Computed values

ScBiFe₂O₆ (R3), 3 GPa by DFT (PBE) → volume 12 Å³/atom
VMoN2 (Imm2) by PET-MAD-S 1.6 (machine-learned potential) → volume 9 Å³/atom
KU4O9(OH)3 (R3) by r2SCAN+U → volume 14 Å³/atom
zirconium thallium carbide (P6₃/mmc) by DFT (r2SCAN) → volume 19 Å³/atom
Ba2MnTiO6 (R3m) by DFT (r2SCAN) → volume 13 Å³/atom
Ti2SbP (P63/mmc) by DFT (r2SCAN) → volume 18 Å³/atom
delafossite ScCuO₂ (R3̄m), 5 GPa by rigid-ion Morse (force field) → volume 12 Å³/atom; vs measured: ScCuO2 (R-3m) at ambient pressure: volume 12.75 Å³/atom (diffraction)
SrNb2CN2 (P-3m1) by DFT (PBE) → volume 13 Å³/atom
BaMnSbF (R-3m) by DFT (PBE) → volume 26 Å³/atom
K2GeSiSe4 (I-42m) by r2SCAN+rVV10 → volume 27 Å³/atom
B2 cesium chloride by PBE+D3(BJ) → volume 35 Å³/atom; vs measured: volume 35.04 Å³/atom (diffraction)
Mo₂Be₂C₃ (P6₃/mmc) by DFT (r2SCAN) → volume 9 Å³/atom